{"formula": "(101) La3FeO7 surface", "sg": "Cmcm, no. 63", "case": "terminated by half a plane of O over O and O, from the bulk band edges", "xc": "HSE06", "surface ionization potential [eV]": 6.03}
{"formula": "WPt2Cu", "sg": "P4/mmm, no. 123", "xc": "r²SCAN", "bulk modulus B_0 [GPa]": 249}
{"formula": "YGaTe2", "sg": "R-3m", "xc": "HSE06", "calculated E_g^dir [eV]": 1.32, "calculated band gap including spin-orbit coupling [eV]": 0.13, "calculated lowest direct energy gap with spin–orbit effects [eV]": 1.23}
{"formula": "N", "sg": "P4_2/mnm, no. 136", "case": "at 2 GPa", "xc": "MVS", "conduction-band effective mass [m0]": 1.05}
{"formula": "Mg14CoVO16", "sg": "Pmmm", "xc": "r²SCAN", "average on-site plus induced spin moment μ_s per Co [μB]": 2.81, "average on-site plus induced spin moment μ_s per V [μB]": 2.83}
{"formula": "Fe(C4H4N8)(SCN)2·2H2O", "sg": "P-1, no. 2", "case": "hole-type charge carriers", "xc": "r2SCAN+SOC", "remark": "The undoped crystal's own electrons and holes change the coefficient by 10 μV/K or more up to 10¹⁹ per cm³ at 600 K and up to 10²⁰ at 900 K, and the second set's often at heavier doping and lower temperature too. Those values hang on the gap, and on giving electrons and holes the same relaxation time. r2SCAN usually makes a gap too narrow; The holes are so heavy that they may hop rather than move in bands, which the calculation assumes", "(PF/τ)_max (300 K) [×10¹⁰ W/(m K² s)]": 8.2, "(PF/τ)_max (600 K) [×10¹⁰ W/(m K² s)]": 6.1, "(PF/τ)_max (900 K) [×10¹⁰ W/(m K² s)]": 5.0}
{"formula": "BaZn2Sn2", "sg": "I4/mmm, no. 139", "xc": "r²SCAN", "Ba 5d partial density of states at the Fermi level per eV per Ba atom": 0.28, "Zn 3d partial density of states at the Fermi level per eV per Zn atom": 0.007, "Sn 5s partial density of states at the Fermi level per eV per Sn atom": 0.058, "Sn 5p partial density of states at the Fermi level per eV per Sn atom": 0.39}
{"formula": "TiMnIrGe", "sg": "F-43m, no. 216", "xc": "r²SCAN", "effective e_33 along the optimum direction [C/m²]": 0.62, "maximum longitudinal piezoelectric strain constant [pC/N]": 2.6, "maximum shear piezoelectric response d_shear [pC/N]": 4.5, "absolute hydrostatic piezoelectric constant d_h [pC/N]": 0.0, "maximum longitudinal piezoelectric voltage coefficient [mV m/N]": 5.7, "(k_t²)_max [%]": 0.2}
{"formula": "MgVSiO5", "sg": "Cc, no. 9", "xc": "r2SCAN+U", "width of the fully spin-polarized energy window below the VBM [eV]": 1.40, "opposite-spin conduction band edge above the CBM [eV]": 0.79}
{"formula": "SnPbS2", "sg": "Pm", "xc": "CAM-B3LYP", "calculated electronic band gap [eV]": 3.28, "experimental value": "SnPbS2 (Pnma): optical gap = 1.05 eV"}
{"formula": "VB4", "sg": "Immm, no. 71", "case": "on the lattice of NbB4", "xc": "r²SCAN", "calculated electronic band gap [eV]": 0.00}
{"formula": "MgZr2N3", "sg": "Pnma", "xc": "r²SCAN", "CIE 1976 lightness": 47, "redness (a*)": 39, "color parameter b*": 0.00, "C* value in CIELAB color space": 39}
{"formula": "WCu5Al4", "sg": "P4/mmm, no. 123", "xc": "r²SCAN", "average DOS within approximately ±0.2 eV of the Fermi level [states/eV per atom]": 0.223}
{"formula": "In2BiAs", "sg": "I-42d, no. 122", "xc": "r2SCAN+rVV10", "mean on-site force constant Φ_ii of In [N/m]": 111, "mean on-site force constant Φ_ii of Bi [N/m]": 122, "mean on-site force constant Φ_ii of As [N/m]": 136}
{"formula": "Sc3N2", "sg": "P-3m1, no. 164", "xc": "r²SCAN", "remark": "without LO-TO splitting", "ω_max(Γ) [cm⁻¹]": 541}
{"formula": "TiIr6Ga5", "sg": "Immm, no. 71", "xc": "r²SCAN", "R(450 nm) [%]": 49, "R(550 nm) [%]": 51, "R(633 nm) [%]": 50, "R(650 nm) [%]": 51}
{"formula": "La2O2Te", "sg": "I4/mmm", "xc": "r²SCAN", "bulk modulus B_0 [GPa]": 72}
{"formula": "BaMgVF6", "sg": "P-31c, no. 163", "xc": "r2SCAN+U", "energy above hull (E_hull) [meV per atom]": 30, "density [g/cm3]": 3.86}
{"formula": "C3H3BrO2", "sg": "Cmc2_1, no. 36", "case": "at 2 GPa", "xc": "HSE06+D3", "lattice parameter a [Å]": 6.001, "b-axis lattice constant [Å]": 10.30, "c-axis lattice parameter [Å]": 6.339, "density [g/cm3]": 2.559, "nearest-neighbor distance averaged over all atoms [Å]": 1.205, "minimum distance from H to its nearest neighbors [Å]": 1.012, "experimental value": "C3H3BrO2 (Cmc21): a = 6.503, b = 10.85, c = 6.429 Å (291 K, diffraction, on the paper's own axes)"}
{"formula": "Y2AsP", "sg": "P4/mmm, no. 123", "xc": "r²SCAN", "ρλ figure of merit along the worst transport axis [×10⁻¹⁶ Ω m²]": 134}
{"formula": "β-Al0.75Ga1.25O3/β-Al1.5In0.5O3 on β-Al1.5In0.5O3(010)", "xc": "a dielectric-dependent hybrid+SOC", "remark": "this method failed a lab check: barrier for holes", "valence band lineup (β-Al0.75Ga1.25O3 measured from β-Al1.5In0.5O3) [eV]": 0.294}
{"formula": "InAl4N5", "sg": "Imm2, no. 44", "xc": "LDA", "calculated electronic band gap [eV]": 2.23, "experimental value": "Al0.8In0.2N (alloy, P63mc): band gap = 4.24 eV (film, along c, 300 K, spectroscopic ellipsometry)"}
{"formula": "NaTl2SbCl6", "sg": "P21/c", "xc": "r2SCAN+rVV10", "valence-band separation E_v1 − E_v2 [eV]": 0.00}
{"formula": "CaCdPb", "sg": "P-62m, no. 189", "xc": "r²SCAN", "single-crystal elastic constant C11 [GPa]": 71.1, "single-crystal elastic constant C12 [GPa]": 28.3, "single-crystal elastic constant C13 [GPa]": 28.7, "single-crystal elastic constant C33 [GPa]": 75.9, "single-crystal elastic constant C44 [GPa]": 29.3}
{"formula": "BaSr2MnS4", "sg": "Cmcm, no. 63", "xc": "HSE06", "high-frequency relative permittivity": 4.51, "refr. index": 2.12, "n_max − n_min": 0.028, "R (below E_g)": 0.130, "high-frequency polarizability α_∞ [Å³ per formula unit]": 27.5}
{"formula": "Ba2CuAgN", "sg": "P2_1/m, no. 11", "xc": "r2SCAN+rVV10", "ρλ figure of merit along the worst transport axis [×10⁻¹⁶ Ω m²]": 292}
{"formula": "TlPtBiO6", "sg": "P312, no. 149", "case": "-0.8% biaxial strain in the (10-10) plane", "xc": "r²SCAN", "c-axis lattice parameter [Å]": 4.626, "density [g/cm3]": 9.902, "nearest-neighbor distance averaged over all atoms [Å]": 2.045, "minimum distance from Bi to its nearest neighbors [Å]": 2.125, "d_max from Bi to its first coordination shell [Å]": 2.133, "ε_zz (z normal to the (10-10) plane) [%]": 0.717}
{"formula": "InAlSe2", "sg": "R-3m, no. 166", "xc": "optB88-vdW", "atomic volume [A^3/atom]": 24.8}
{"formula": "TeS2O8", "sg": "C2/m, no. 12", "xc": "r2SCAN+rVV10", "energy above hull (E_hull) [meV per atom]": 100, "E_coh [eV atom⁻¹]": 3.99, "density [g/cm3]": 3.63, "formation enthalpy with spin-orbit coupling [eV atom⁻¹]": -1.128}
{"formula": "PbNiIn2O6", "sg": "R3, no. 146", "xc": "r2SCAN+U", "average Bader volume of Pb [Å³]": 14.1, "average Bader volume of Ni [Å³]": 9.4, "average Bader volume of In [Å³]": 12.0, "average Bader volume of O [Å³]": 12.8}
{"formula": "NbS2Br2", "sg": "C2/m", "case": "sheet, 2 layers", "xc": "HSE06+D3", "energy of cleavage [J/m²]": 0.20}
{"formula": "LiCeP4O12", "sg": "C2/c, no. 15", "xc": "r2SCAN+U", "single-crystal elastic constant C46 [GPa]": 3.8}